DFT results

DD-RSH-CAM gives N incorporated on the S sublattice (N(S)) in rubidium copper titanium sulfide Rb2Cu2TiS4 (P42/mcm) a transition level above valence band (0/-1) of 1.78 eV and a transition level below conduction band (0/-1) of 1.81 eV.
r²SCAN+rVV10 gives Fe2SBr2 (C2) an energy of formation of -0.6 eV/atom.
r2SCAN predicts that the Mo-Zn compound MoZn13 (C2/m) has an interband ε2 (0.5 eV) of 65, an interband ε2 (0.75 eV) of 46, an interband ε2 (1 eV) of 36, an interband ε2 (1.25 eV) of 34, an interband ε2 (1.5 eV) of 34 and an interband ε2 (2 eV) of 30.
r2SCAN predicts that the Sc-Zn-In compound Sc2ZnIn5 (Amm2) has an electrons per atom (filled shells, In 5p) of 2.2 and a band centre from the Fermi level (filled shells, In 5p) of -3.51 eV.
BEEF-vdW gives the barium magnesium germanide BaMg2Ge2 (I4/mmm) a density of states within about 0.2 eV of the Fermi level of 0.344 states/eV per atom.
r²SCAN with HSE06 band edges gives Zr incorporated on the Y sublattice (Zr(Y)) in yttrium scandium selenide YSc3Se6 (P21/m) (under the most favorable growth conditions for the defect) a formation energy with Fermi level in mid gap of 0.31 eV.
MS0 predicts that WCrSi4C6 (P3m1) (+1.6% biaxial strain parallel to (0001)) has a density of states within about 0.4 eV of the Fermi level of 0.181 states/eV per atom, a spin polarisation near the Fermi level of 14.42 % and a largest spin moment on one atom of 2.140 μB.
r2SCAN predicts that a (013)-oriented surface of Pd-Ag-Au compound PdAgAu (Imm2) has a surface energy of 1.1 J/m2.
HSE06 gives C18H10Cl2O2 (P-1) a computed band gap of 2.9 eV.
MACE-MPA-0+D3(BJ) (machine-learned potential) predicts that Mg2SnGeO6 (C2/m) has a volume of 10 Å³/atom.
r2SCAN predicts that the rubidium platinum oxide RbPtO2 (Cmcm) has a quadrupole coupling size (O) of 2.83 MHz and a highest NQR line (O) of 0.837 MHz.
r2SCAN gives the lanthanum rhodium tin phosphide LaRh2SnP (P4/nmm) a nearest neighbours (Rh–P) of 2.39 Å, a nearest neighbours (Rh–Sn) of 2.62 Å and a nearest neighbours (La–P) of 3.15 Å.
r²SCAN with spin–orbit coupling predicts that electrons in D024 HfPt3 (P63/mmc) (remark: The undoped crystal's own electrons and holes change the coefficient by 10 μV/K or more up to 10²¹ per cm³ at 300 K, up to 10²¹ at 600 K and up to 10²¹ at 900 K, and the second set's often at heavier doping and lower temperature too. Those values hang on the overlap, and on giving electrons and holes the same relaxation time. HSE06 gives these bands no gap) has a Seebeck coefficient at 900 K (doping 1e+18 per cm³) of -1 μV/K, a Seebeck coefficient at 900 K (doping 1e+19 per cm³) of -2 μV/K, a Seebeck coefficient at 900 K (doping 1e+20 per cm³) of -4 μV/K and a Seebeck coefficient at 900 K (doping 1e+21 per cm³) of -16 μV/K.
r2SCAN gives RbSr2SbO5 (Immm) a field gradient Vzz (Rb) of 9.47 ×10²¹ V/m², a field gradient's asymmetry (Rb) of 0.16, a quadrupole coupling size (Rb) of 30.6 MHz, a highest NQR line (Rb) of 15.4 MHz, a field gradient Vzz (Sr) of 5.09 ×10²¹ V/m² and a field gradient's asymmetry (Sr) of 0.41.
r2SCAN predicts that Tl3NbSe4 (I-43m) has a powder d of 15.5 pm/V, a largest d with pump and harmonic polarised alike of 21.2 pm/V, a refractive index of 2.769 and a Miller ratio of 0.052 pm/V.
r2SCAN gives the Rh-Pt-Cu-Zn compound RhPtCuZn (F-43m) a colour CIELAB (L*) of 80, a colour CIELAB (a*) of 1, a colour CIELAB (b*) of 1 and a colour CIELAB (C*) of 2.
r2SCAN predicts that Rb2PbP4O12 (I-4) has an electrons per atom (filled shells, Rb 4p) of 6.0, a band centre from the valence band top (filled shells, Rb 4p) of -8.45 eV, an electrons per atom (filled shells, Pb 6s) of 1.9, a band centre from the valence band top (filled shells, Pb 6s) of -4.52 eV, an electrons per atom (filled shells, Pb 6p) of 0.8 and a band centre from the valence band top (filled shells, Pb 6p) of -4.01 eV.
r²SCAN+U gives ilmenite-type lithium metaarsenate a volume of 9 Å³/atom. When it is measured, the volume is 9.48 Å³/atom (diffraction).
HSE06 gives In5N2AsSb2 (Cm) an energy of formation of 0.1 eV/atom.
r²SCAN+rVV10 gives Y4SbPTe2 (P2/m) a volume of 28 Å³/atom.
r2SCAN predicts that the Ru-Ga compound Ru2Ga3 (I4/mmm) (uniaxial [100] strain of -0.75%) has a lowest optical phonon at the zone centre (negative if imaginary) of 110.1 cm⁻¹.
r2SCAN predicts that a (001)-oriented surface of gadolinium titanium oxide Gd2Ti4O11 (C2/c) (2 O termination above GdTiO) has a surface energy of 1.1 J/m2.
r2SCAN gives spinel Y2MgS4 (Fd-3m) (300 K) a lattice thermal conductivity of 8.6 W/(m K), an isotopically pure lattice thermal conductivity of 8.7 W/(m K), a lattice thermal conductivity in 100 nm grains of 4.2 W/(m K), a lattice thermal diffusivity of 5.6 mm²/s, an isochoric heat capacity of 1.53 MJ/(m³ K) and a heat capacity weighted anharmonic linewidth percent of frequency of 1.1.
r2SCAN gives Ti2Mn2Ir2GaAl (C222) an energy above hull of 13 meV/atom, a cohesive energy of 5.25 eV/atom, a density of 9.89 g/cm³ and a formation energy with spin-orbit coupling of -0.684 eV/atom.
AK13 gives Cd6MgZnS6Se2 (Fmm2) (+3.6% biaxial strain parallel to (010)) a mean electron mass of 0.29 m_e.
HSE06 predicts that the titanium molybdenum selenide Ti3MoSe6 (R-3) (remark: doubtful) has a largest spin moment on one atom of 2.015 μB.
r²SCAN+rVV10 with HSE06 band edges predicts that Se vacancy in YSbSe3 (P21/m) (site 2e at 0.42 0.25 0.34) (remark: further charges may be stable) has an emission width at 300 K (electron capture at charge +1) of 0.35 eV.
rev-vdW-DF2 gives the titanium tin selenide Ti4SnSe10 (P-3m1) an energy of formation of -1.0 eV/atom.
revPBE predicts that monoclinic zirconium(IV) oxide (P21/c) has an isotropic shear modulus of 81.7 GPa, an isotropic Young's modulus of 212 GPa, an isotropic Poisson's ratio of 0.300, an elastic constant C11 of 303 GPa, an elastic constant C12 of 139 GPa and an elastic constant C13 of 94.9 GPa. When it is measured, the shear modulus is 97 GPa (monoclinic, polycrystal, extrapolated to zero porosity), the Young's modulus is 241 GPa (monoclinic) and the Poisson's ratio is 0.3 (monoclinic, ceramic).
PET-OMAD-S (machine-learned potential) predicts that the Ti-Au compound TiAu4 (I4/mmm) has a volume of 18 Å³/atom.
r²SCAN with HSE06 band edges gives an interstitial Cu atom (Cu(i)) in Au2(Se2O5)(SeO3)2 (C2/c) (remark: further charges may be stable) a zero phonon line (electron capture at charge +2) of 2.00 eV, a relaxation energy (electron capture at charge +2) of 0.58 eV, a mean phonon energy (electron capture at charge +2) of 40 meV, an emission peak if radiative (electron capture at charge +2) of 1.43 eV and an emission width at 300 K (electron capture at charge +2) of 0.44 eV.
PBEsol predicts that the gallium aluminum arsenide GaAl2As3 (I-4m2) (external pressure of 3 GPa) has a lowest optical phonon at the zone centre (negative if imaginary) of 73.09 cm⁻¹, a mean lattice thermal conductivity at 300 K of 36.12 W/(m K), a lattice thermal conductivity across the c axis at 300 K of 39.66 W/(m K) and a mean lattice thermal conductivity at 300 K with a single isotope of each element of 36.45 W/(m K).